- cubic HfSrO3 (No. 221), initial space group: Pm-3m: HSE06@PBE calculated band-gap energy 5.55 eV; vs observed: band gap = 6.1 eV (cubic perovskite)
- low-cristobalite AlPO4 (C2221): HSE06 calculated band-gap energy 7.46 eV; vs observed: AlPO4 (phase not stated): optical gap = 8.1 eV
- fcc Cu, uniaxially strained by +2% along [110], zero transverse strain: optB86b-vdW calculated band-gap energy 0.00 eV; vs observed: unstrained Cu (Fm-3m): band gap = 0 eV (a metal, no gap)
- TiPdP, (001) film, about 11 Å thick (on the ordered crystal's own axes), with V for the outermost Ti: HSE06 calculated band-gap energy 0.00 eV
- CuRb3Br5 (No. 72): HSE06 calculated band-gap energy 1.60 eV
- WCaO4 (No. 13), +1.6% biaxial strain in (100), no Poisson relaxation: PBEsol calculated band-gap energy 3.40 eV
- In3Cd2ZnV (No. 12): PBEsol+DMFT calculated band-gap energy 0.00 eV
- Al2Ge2O7 (P21/c), (010) surface, 4.8 Å film: HSE06 calculated band-gap energy 4.89 eV
- La5Ge3N9 (No. 41): HSE06 calculated band-gap energy 3.13 eV
- SrIrSn (P4/nmm): HISS calculated band-gap energy 0.00 eV
- CsCoS2 (C2/m): HSE06 calculated band-gap energy 1.85 eV
- MgSr3Si2O8 (No. 15): HSE06 calculated band-gap energy 6.58 eV; vs observed: MgSr3Si2O8 (monoclinic P21/a, P21/c): band gap = 5.96 eV (powder, diffuse reflectance spectroscopy)
- AuIrSe2 (R-3m): LC-ωPBE calculated band-gap energy 6.13 eV
- P2Se5 (No. 43): r2SCAN50 calculated band-gap energy 5.20 eV
- CuBa2Ge3 (No. 69): r2SCAN calculated band-gap energy 0.00 eV
- BiSCl (No. 156): HSE06+D3 calculated band-gap energy 2.38 eV; vs observed: BiSCl (SbSI type, Pnma): band gap = 1.89 eV
- Cu2HgSiSe1.5S2.5 (No. 31), random solid solution: HSE06 calculated band-gap energy 1.41 eV
- ordered Mg0.5Zn0.5Po (No. 122): HSE06 calculated band-gap energy 1.19 eV
- C14H13N3OS (P-1): HSE06 calculated band-gap energy 3.43 eV
- ordered Mg0.5Zn0.5Se0.25S0.75 (No. 5): LDA calculated band-gap energy 2.29 eV
- HgNa2GeS4 (No. 82): r2SCAN calculated band-gap energy 2.32 eV
- MgLiRbS2 (No. 119), lattice fixed to that of KLiMgS2: TASK calculated band-gap energy 5.08 eV
- SnIn2AgAu2 (No. 115), -1.5% (001) biaxial strain: r2SCAN calculated band-gap energy 0.00 eV
- Rb2AgC2O6 (No. 12): HSE06 calculated band-gap energy 1.82 eV